First-principles data

In experiments on ZrTc2 (P63/mmc), the superconducting temperature is 7.6 K (C14).
Task: estimate the r2SCAN meta-GGA result for ZrTc2 (P63/mmc).
Answer: electron-phonon coupling parameter λep 1.19, relative contribution of the three lowest phonon branches to λ 20 %, critical temperature for superconductivity 13 K, anisotropic Tc 13 K, McMillan superconducting critical temperature 13 K and superconducting transition temperature from the Allen–Dynes formula 14 K

Task: estimate the HSE06+SOC result for free carriers (electrons) in BaCdSbF (P4/nmm).
Answer: max. power factor/τ (T = 300 K) 4.4 ×10¹⁰ W/(m K² s), max. power factor/τ (T = 600 K) 10 ×10¹⁰ W/(m K² s) and max. power factor/τ (T = 900 K) 15 ×10¹⁰ W/(m K² s)

Q: What does HSE06 hybrid DFT give for a BaRh2Si9(021) slab (C2/c) (terminated by Ba (out of BaRh) over Si, Rh (out of BaRh) and Si, from the bulk band edges)?
A: The surface ionization potential (IP) is 3.15 eV.

Q: What does HSE06 hybrid DFT give for Rb2Si4O9 (P63/m)?
A: The calculated direct gap Eg^dir is 7.03 eV and the calculated band gap with SOC is 6.66 eV.

Q: What does HSE06 hybrid DFT give for Nb3B4 (Immm) ((100) plane strained biaxially by -2.4%)?
A: The lowest q = 0 optical phonon frequency ν_opt (minus sign if imaginary) is 204.4 1/cm.

Q: What does r2SCAN meta-GGA give for Y2IrPd3Ga4 (P-4m2)?
A: The shear modulus G is 28.7 GPa, the Young's modulus E is 80.0 GPa, the lateral contraction ratio ν is 0.40, the density is 8.86 g/cm3, the bulk modulus (K) is 128 GPa and the universal anisotropy index A^U is 0.94.

Task: estimate the HSE06 hybrid DFT result for Ca2Co(CN)2 (Ibam).
Answer: calculated energy band gap 0.00 eV

Task: estimate the DFT-LDA result for MoS2 (P63mc) (on the lattice of VS2).
Answer: near-Fermi-level density of states (DOS, window half-width ≈ 0.2 eV) 0.385 states/eV per atom

Q: What does spin-polarised G0W0 from r²SCAN (with PBEsol+U's spin-orbit coupling added) give for murdochite-type Ni6MnO8 (start: r²SCAN)?
A: The r2SCAN+G0W0 band gap with SOC is 2.83 eV, the conduction band edge spin splitting (r2SCAN+G0W0 with SOC) is 0.43 eV and the position of the lowest empty d state relative to the CBM from r²SCAN-based G₀W₀ with spin-orbit coupling is 0.00 eV.

In experiments on unstrained Ba2YNbO6 (Fm-3m), the band gap is 3.8 eV (powder, diffuse reflectance).
Task: estimate the HSE06@PBE result for cubic double perovskite BYNO ((001) plane strained biaxially by +2.4%).
Answer: calculated Eg^dir 4.714 eV

Task: estimate the r²SCAN+U result for Ca2FePdO6 (C2/m).
Answer: magnetization M 0.00 μB/atom

Task: estimate the r²SCAN+rVV10 result for LaP3O9·3H2O (P-6).
Answer: magnetization M 0.00 μB/atom

Task: estimate the r2SCAN meta-GGA result for CaCo4B4 (P4_2/n).
Answer: 16 component of the elastic stiffness tensor in Voigt notation 13.4 GPa

Task: estimate the r2SCAN meta-GGA result for Mg6Rh5Pd (Cmmm).
Answer: D(EF) 0.45 per eV per atom

Q: What does r2SCAN meta-GGA give for PbY3O6 (R-3)?
A: The avg. Bader vol. (Pb) is 17.9 Å³, the avg. Bader vol. (Y) is 13.3 Å³ and the avg. Bader vol. (O) is 16.1 Å³.

Task: estimate the r2SCAN meta-GGA result for Y2NiRh3 (P6_3/mmc).
Answer: Ni–Rh nearest-neighbor distance 2.58 Å and Y–Rh nearest-neighbor distance 3.02 Å

Task: estimate the r2SCAN meta-GGA result for Na3Sc2ZrS6 (C2/m).
Answer: Zr–S nearest-neighbor distance 2.60 Å, Sc–S nearest-neighbor distance 2.61 Å and Na–S nearest-neighbor distance 2.84 Å

Task: estimate the r²SCAN+U result for MnPtSbO6 (C2/c).
Answer: local magnetic moment on Mn 3.52 Bohr magnetons

Task: estimate the r2SCAN meta-GGA result for Hf4AuZn3 (Pmm2).
Answer: absorption cross section per particle volume (C_abs/V) for a small sphere immersed in water, 400 to 700 nm 21 μm²/μm³ and absorption cross section per particle volume (C_abs/V) for a small sphere immersed in water, 700 to 1350 nm 6.5 μm²/μm³

Task: estimate the r2SCAN meta-GGA result for monoclinic silver dimolybdate (P2_1/c).
Answer: E above hull 0.0 meV atom⁻¹, atomization energy per atom 4.95 eV atom⁻¹ and density 5.82 g/cm3

Q: What does r²SCAN+rVV10 give for amorphous Ti65Al35 oxide (remark: a learned potential made the glass)?
A: The minimum thermal conductivity κ_min at room temperature from the Cahill model is 1.3 W m⁻¹ K⁻¹, the high-temperature limit of the Cahill-Pohl minimum thermal conductivity is 1.6 W m⁻¹ K⁻¹, the longitudinal acoustic velocity is 7.22 km s⁻¹ and the S-wave velocity is 3.80 km s⁻¹.

Task: estimate the r²SCAN with HSE06 band edges result for an iron-for-magnesium substitution (FeMg) in MgHgS2 (P3m1) (at the allowed chemical potentials that minimize its formation energy).
Answer: charge-state +1 formation energy (EF at the VB maximum) -0.62 eV, charge-state 0 formation energy (EF at the VB maximum) 0.35 eV and charge-state -1 formation energy (EF at the VB maximum) 2.71 eV

Q: What does r2SCAN meta-GGA give for Pt9Sn2Ge (P4/mmm)?
A: The Pt–Ge nearest-neighbor distance is 2.77 Å, the nearest-neighbour Pt–Pt distance is 2.77 Å and the Pt–Sn nearest-neighbor distance is 2.83 Å.

Task: estimate the r²SCAN+rVV10 result for amorphous Al0.43Si0.21Hf0.18Ta0.18Ox (remark: a learned potential made the glass; this method failed its lab check; its conductivities tend to be low).
Answer: κAF(300 K) 0.805 W m⁻¹ K⁻¹ and Dth at room temperature 0.360 mm²/s

Task: estimate the r2SCAN meta-GGA result for Zr3Ni4Bi4 (I-42m) (temperature: 600 K).
Answer: median MFP of heat-carrying phonons 47 nm, median phonon group velocity (heat-carrying modes) 2.2 km s⁻¹ and median lifetime of the phonons responsible for heat conduction 21 ps

Task: estimate the r2SCAN meta-GGA result for Hg3Zn3Se4Te2 (Cm) (at 1.5 GPa).
Answer: atomic volume 27.2 Å3/atom

Q: What does r2SCAN meta-GGA give for Hg2CdZnS4 (I-42m) (remark: signs depend on the cell's orientation)?
A: The electro-optic tensor element r41 is 10.6 pm/V and the electro-optic tensor element r63 is 6.35 pm/V.

Q: What does r2SCAN meta-GGA give for Tl4Mg3SnF12 (Im-3m)?
A: The atomic volume is 15.1 Å3/atom.

Q: What does HSE06+SOC give for free carriers (electrons) in LiMgVO4 (Cmcm)?
A: The S (300 K, doping 1e+18 cm⁻³) is -694 μV/K, the S (300 K, doping 1e+19 cm⁻³) is -496 μV/K, the S (300 K, doping 1e+20 cm⁻³) is -301 μV/K and the S (300 K, doping 1e+21 cm⁻³) is -136 μV/K.

Task: estimate the EV93 result for Au2In3 (P-3m1).
Answer: calculated energy band gap 0.00 eV

Task: estimate the r²SCAN+SOC result for C16H18N2O9 (P1).
Answer: SOC-induced valence-band spin splitting 0.00 meV and energy separation of the spin-split conduction bands 0.00 meV

Q: What does r2SCAN meta-GGA give for Ni9ZnSi2 (P4/mmm)?
A: The magnetization M is 0.19 μB/atom.